1. silver palladium chromium oxide (Ag2PdCr2O6) (C2/m, no. 12): HSE theoretical band gap 2.28 eV
2. SrGaF5 (Immm): r²SCAN volume 15.9 Å³/atom
3. Ru (elemental ruthenium) (P6_3/mmc, no. 194): r²SCAN compliances at 0 K (S11 + S12) 1.42 1/TPa, compliances at 0 K (S13) -0.38 1/TPa, compliances at 0 K (S33) 1.73 1/TPa
4. Mg(IO3)2 (magnesium iodate) (P2_1, no. 4): r²SCAN shear modulus 23.5 GPa, Young's modulus 57.2 GPa, Poisson ratio 0.22, density 4.62 g/cm³, hydrostatic bulk modulus 26.3 GPa, universal anisotropy index 2.7; vs observed: bulk modulus 22.2 GPa (powder, high-pressure XRD)
5. PtGaAl4 intermetallic (I4_1/amd, no. 141): r²SCAN volume 17.6 Å³/atom
6. TaNi4Ag (F-43m): r²SCAN field gradient Vzz (Ta) 0.00 ×10²¹ V/m², field gradient Vzz (Ni) -3.73 ×10²¹ V/m², field gradient's asymmetry (Ni) 0.00, quadrupole coupling size (Ni) 14.6 MHz, highest NQR line (Ni) 7.30 MHz, field gradient Vzz (Ag) 0.00 ×10²¹ V/m²
7. Sr2ZnTe2F2 (P-4m2, no. 115), negative charge carriers (e⁻): r2SCAN+SOC highest power factor over relaxation time (300 K) 15 ×10¹⁰ W/(m K² s), highest power factor over relaxation time (600 K) 42 ×10¹⁰ W/(m K² s), highest power factor over relaxation time (900 K) 66 ×10¹⁰ W/(m K² s)
8. Gd2TeS2 (P-3m1, no. 164), T = 300 K: r2SCAN+rVV10 lattice thermal conductivity within one 100 nm grain (a) 2.6 W/(m K), lattice thermal conductivity within one 100 nm grain (b) 2.6 W/(m K), lattice thermal conductivity within one 100 nm grain (c) 2.8 W/(m K)
9. sodium strontium bismuth bromide (NaSrBiBr6) (P-31c, no. 163): r2SCAN+rVV10 field gradient Vzz (Br) 21.2 ×10²¹ V/m², field gradient's asymmetry (Br) 0.58, quadrupole coupling size (Br) 158 MHz, highest NQR line (Br) 83.4 MHz
10. YNb4N6 (Cmcm): r²SCAN states at the Fermi level per eV per atom of its element (Y 4d) 0.025, states at the Fermi level per eV per atom of its element (Nb 4d) 0.44, states at the Fermi level per eV per atom of its element (N 2p) 0.064
11. Ta3N5(023) [Cmcm] with a SrZn2P2(0001) [P-3m1] overlayer: r2SCAN+rVV10 with HSE06 band edges valence offset (film less substrate) 1.20 eV, conduction offset (film less substrate) 0.409 eV
12. Bi2Sb2STe5 (R3m, no. 160), uniaxial strain ∥ [11-20]: +2%: r2SCAN+D3(BJ) theoretical band gap 0.48 eV
13. α-Al2O3 (R-3c), C on O's site: r2SCAN with HSE06 band edges (remark: further charges may be stable) transition level below conduction band (0/-1) 4.50 eV, transition level above valence band (-1/-2) 5.86 eV, transition level below conduction band (-1/-2) 2.24 eV
14. LiSi2B (P42/nmc): r2SCAN shifted to the HSE06 gap refractive index at 589 nm (across c) 4.46, refractive index at 589 nm (along c) 4.95
15. ScAu2Al intermetallic (Fm-3m, no. 225), 197Au Mössbauer spectroscopy: r²SCAN quadrupole splitting (Au) 0.00 mm/s
16. zirconium niobium silicide (ZrNbSi2) (Pmmn, no. 59): r²SCAN energy of formation -0.77 eV/atom
17. Cu2Au5 intermetallic (I4/mmm, no. 139), (105) slab: r²SCAN surface energy 1.08 J/m2
18. Rb2NaHgF6 (I4/m): r²SCAN distance to the next valence band of its spin 0.80 eV, distance to the valence top of the other spin 0.22 eV
19. Dy2MnIr3 intermetallic (P6_3/mmc, no. 194): r²SCAN mean energy of a set of vacancies 1.91 eV
20. calcium magnesium palladium germanide (CaMgPdGe2) (I-4m2, no. 119): r²SCAN interband ε2 (3 eV) 12, interband ε2 (5 eV) 8.2
21. cesium potassium lead chloride (CsK2PbCl5) (Immm, no. 71): HSE theoretical least direct gap 4.09 eV, theoretical band gap with spin-orbit coupling 3.29 eV, theoretical least direct gap with spin-orbit coupling 3.38 eV
22. K4CdV5O15Cl (P4, no. 75): r²SCAN field gradient Vzz (Cl) 9.45 ×10²¹ V/m², field gradient's asymmetry (Cl) 0.00, quadrupole coupling size (Cl) 18.7 MHz, highest NQR line (Cl) 9.33 MHz
23. TbCu2In intermetallic (Fm-3m, no. 225): r²SCAN interband ε2 (0.5 eV) 16, interband ε2 (0.75 eV) 24, interband ε2 (1 eV) 27, interband ε2 (1.25 eV) 22, interband ε2 (1.5 eV) 18, interband ε2 (2 eV) 16
24. BaSr2GaO4F (I4/mcm, no. 140): r²SCAN bulk modulus 96 GPa
25. francium copper titanium sulfide (Fr2Cu2TiS4) (P4_2/mcm, no. 132): r2SCAN+rVV10 energy of formation -1.23 eV/atom
26. lithium palladium hafnium oxide (Li4PdHfO6) (C2, no. 5): r²SCAN volume 9.5 Å³/atom
27. Bi2O3 (bismuth sesquioxide) (I-43d, no. 220): r²SCAN volume 21.9 Å³/atom; vs observed: Bi2O3 (P-421c): volume 16.88 Å³/atom (diffraction)
28. BaIr intermetallic (R-3m, no. 166), (0001) slab: RPBE adsorption energy of H by RPBE -0.295 eV, adsorption energy of CO by RPBE -0.42 eV, adsorption energy of H less that of CO by RPBE 0.13 eV
29. K2SCl4Br2 (I4/mmm): r²SCAN volume 27.3 Å³/atom
30. MnB2 (manganese diboride) (P6_3/mmc, no. 194): HSE theoretical band gap 0.00 eV; vs observed: MnB2 (P6/mmm): band gap 0 eV (a metal, no gap)
31. dwornikite (NiSO4·H2O): optB86b-vdW, Reuss's bound, as under hydrostatic pressure bulk modulus 66 GPa; vs observed: bulk modulus 63.4 GPa (single crystal, single-crystal XRD in a diamond-anvil cell to 2.3 GPa)
32. CuAuS4 (P2/c): HSE06+SOC undoped conductivity over relaxation time (best conducting, 600 K) 0.0091 ×10¹⁸ per Ω m s, undoped conductivity over relaxation time (best conducting, 900 K) 0.20 ×10¹⁸ per Ω m s, undoped conductivity over relaxation time (second, 600 K) 0.0077 ×10¹⁸ per Ω m s, undoped conductivity over relaxation time (second, 900 K) 0.16 ×10¹⁸ per Ω m s, undoped conductivity over relaxation time (third, 600 K) 0.0035 ×10¹⁸ per Ω m s, undoped conductivity over relaxation time (third, 900 K) 0.072 ×10¹⁸ per Ω m s